formula & space group & expt. & method & result \\
\hline
Pb(SH)Br & C2/m & - & r2SCAN+rVV10 shifted to the HSE06 gap & n∞ 2.38; high-frequency relative permittivity 5.65; RI at 589 nm 2.52; long-wavelength refractive-index anisotropy 0.063; birefringence at a wavelength of 589 nm 0.080; Abbe coefficient 12 \\
Cs₃PbPu₂O₉ & Cm & - & r2SCAN shifted to the HSE06 gap & n∞ 2.20; high-frequency relative permittivity 4.85; RI at 589 nm 2.40; long-wavelength refractive-index anisotropy 0.068; birefringence at a wavelength of 589 nm 0.120; threshold energy for direct absorption of 1 per micrometer 2.24 eV \\
GeS & R3m & GeS (Pnma): refractive index = 3.267 (at 589 nm), electronic permittivity = 14.8 (along c) & r2SCAN+rVV10 shifted to the HSE06 gap & n∞ 4.31; high-frequency relative permittivity 18.5; RI at 589 nm 4.85; long-wavelength refractive-index anisotropy 0.047; birefringence at a wavelength of 589 nm 0.845; threshold energy for direct absorption of 1 per micrometer 0.77 eV \\
Na₃AlCr₂Se₆ & C2/m & - & r2SCAN shifted to the HSE06 gap & n∞ 2.68; high-frequency relative permittivity 7.19; RI at 589 nm 3.20; long-wavelength refractive-index anisotropy 0.273; birefringence at a wavelength of 589 nm 0.568; threshold energy for direct absorption of 1 per micrometer 2.08 eV \\
LiBe₂AlTe₄ & I4̄2m & - & r2SCAN+rVV10 shifted to the HSE06 gap & n∞ 2.54; high-frequency relative permittivity 6.47; RI at 589 nm 2.71; long-wavelength refractive-index anisotropy 0.021; birefringence at a wavelength of 589 nm 0.026; Abbe coefficient 13 \\
PbZr3O4F6 & Fm-3m & - & r2SCAN shifted to the HSE06 gap & n∞ 1.96; high-frequency relative permittivity 3.84; RI at 589 nm 1.99; Abbe coefficient 41; threshold energy for direct absorption of 1 per micrometer 5.00 eV; calculated absorption onset energy minus bandgap 0.90 eV \\
Sr₂Zn(SeO₃)₃ & P1̄ & - & r2SCAN shifted to the HSE06 gap & n∞ 1.82; high-frequency relative permittivity 3.30; RI at 589 nm 1.85; long-wavelength refractive-index anisotropy 0.050; birefringence at a wavelength of 589 nm 0.053; Abbe coefficient 40 \\
CsReF₈ & P4/nmm & - & r2SCAN shifted to the HSE06 gap & n∞ 1.66; high-frequency relative permittivity 2.74; RI at 589 nm 1.68; long-wavelength refractive-index anisotropy 0.038; birefringence at a wavelength of 589 nm 0.037; Abbe coefficient 32 \\
Na₂Sc₂NpSe₆ & C2/m & - & r2SCAN+rVV10 shifted to the HSE06 gap & n∞ 2.47; high-frequency relative permittivity 6.12; RI at 589 nm 2.70; long-wavelength refractive-index anisotropy 0.268; birefringence at a wavelength of 589 nm 0.401; threshold energy for direct absorption of 1 per micrometer 2.48 eV \\
AuScTe₂ & P2₁/c & - & r2SCAN+rVV10 shifted to the HSE06 gap & n∞ 3.42; high-frequency relative permittivity 11.7; RI at 589 nm 4.41; long-wavelength refractive-index anisotropy 0.514; birefringence at a wavelength of 589 nm 1.088; threshold energy for direct absorption of 1 per micrometer 1.28 eV \\
MgFeGa4O8 & Cm & - & r2SCAN+U shifted to the HSE06 gap & n∞ 1.92; high-frequency relative permittivity 3.67; RI at 589 nm 1.96; long-wavelength refractive-index anisotropy 0.007; birefringence at a wavelength of 589 nm 0.006; threshold energy for direct absorption of 1 per micrometer 3.68 eV \\
RbPaWO6 & Imma & - & r2SCAN shifted to the HSE06 gap & n∞ 2.02; high-frequency relative permittivity 4.08; RI at 589 nm 2.09; long-wavelength refractive-index anisotropy 0.025; birefringence at a wavelength of 589 nm 0.022; Abbe coefficient 19 \\
Rb₂LiRuF₆ & Fm3̄m & - & r2SCAN shifted to the HSE06 gap & n∞ 1.57; high-frequency relative permittivity 2.45; RI at 589 nm 1.58; threshold energy for direct absorption of 1 per micrometer 4.07 eV; calculated absorption onset energy minus bandgap 1.41 eV; threshold energy for direct absorption of 10 per micrometer 7.09 eV \\
SrRuO₃ & Cmcm & - & r2SCAN shifted to the HSE06 gap & n∞ 2.61; high-frequency relative permittivity 6.83; RI at 589 nm 2.92; long-wavelength refractive-index anisotropy 0.612; birefringence at a wavelength of 589 nm 1.108; threshold energy for direct absorption of 1 per micrometer 1.96 eV \\
HgFe(SCN)4 & I-4 & - & r2SCAN shifted to the HSE06 gap & n∞ 1.99; high-frequency relative permittivity 3.96; RI at 589 nm 2.12; long-wavelength refractive-index anisotropy 0.279; birefringence at a wavelength of 589 nm 0.433; threshold energy for direct absorption of 1 per micrometer 2.51 eV \\
CsCuZnTe₂ & Cmme & - & r2SCAN+rVV10 shifted to the HSE06 gap & n∞ 2.41; high-frequency relative permittivity 5.83; RI at 589 nm 2.60; long-wavelength refractive-index anisotropy 0.133; birefringence at a wavelength of 589 nm 0.203; threshold energy for direct absorption of 1 per micrometer 2.73 eV \\